We ran DFT-r2SCAN on Pd5InS (P4/mmm) and found that its average partial charge on palladium by Bader partitioning is -0.09 e, its average partial charge on indium by Bader partitioning is 0.87 e and its average partial charge on sulfur by Bader partitioning is -0.43 e.
We ran r2SCAN+rVV10 on Al(OH)2At·2H2O (C2/c) and found that its E(VB) − E(VB−1) is 0.00 eV.
We ran PET-OMAD-S (machine-learned potential) on CaIrO3-type MgGeO3 (ε_biax = -1% in the (001) plane) and found that its V/N is 9.0 Å3/atom. Experimentally, unstrained MgGeO3 (C2/c) has a volume of 10.88 Å³/atom (293 K, diffraction).
We ran r2SCAN+rVV10 on C4H8CdO6 (P21/c) and found that its hole effective mass along a direction 19° from [101] is 1.8 m_e, its b-axis hole mass mh,b is 4.3 m_e and its hole effective mass along a direction 17° from [10−1] is 24 m_e.
We ran DFT-r2SCAN on Fe3PdAs8 (P2/m) and found that its average QTAIM atomic volume of Fe is 10.9 Å³, its average QTAIM atomic volume of Pd is 16.0 Å³ and its average QTAIM atomic volume of As is 18.1 Å³.
When Cr1 Ni2 O24 P6 V3 (P1) is calculated with r2SCAN+U, the rigidity modulus is 60.7 GPa, the Young's modulus E is 161 GPa, the Poisson ratio is 0.32, the theoretical density is 3.50 g/cm³, the B is 151 GPa and the A^U is 0.30.
When the 119Sn Mössbauer spectrum of Y5Sn4 (P63/mcm) is calculated with DFT-r2SCAN, the mean isomer shift δ with respect to CaSnO3 or SnO2 is 1.90 mm/s.
We ran DFT-r2SCAN on C1 P1 Ti2 (P6_3/mmc) and found that its partial DOS of Ti 3d states at EF per eV and Ti atom is 0.99, its partial DOS of C 2p states at EF per eV and C atom is 0.096 and its partial DOS of P 3p states at EF per eV and P atom is 0.24.
When Ba3 O26 Si4 Ta6 (P-62m) (temperature: 300) is calculated with Boltzmann equation in the hybrid HSE06, the HSE06-BTE ⟨κl⟩ at 300 K is 3.13 W m⁻¹ K⁻¹, the mean relative phonon linewidth at 300 K (BTE, HSE06) is 2.49 % and the wave-like tunneling fraction of κL at 300 K from the Boltzmann transport equation with HSE06 is 18.16 %.
When Ir1 Ru1 Y4 (C2/c) is calculated with DFT-r2SCAN, the Vzz at the Ru nucleus is -14.7 ×10²¹ V/m², the asymmetry parameter of the electric field gradient at Ru is 0.16, the magnitude of the Ru quadrupole coupling constant is 164 MHz and the highest nuclear quadrupole resonance frequency of ruthenium is 48.9 MHz.
When Fe2Pd4Pt3 (C2/m) is calculated with DFT-r2SCAN, the net spin moment is 1.01 Bohr magnetons per atom.
When Au1 Ba1 Ga2 Ge1 (P4mm) is calculated with DFT-r2SCAN, the real part of the dielectric function at 633 nm is -5.9 and the imaginary dielectric function ε2(633 nm) is 14.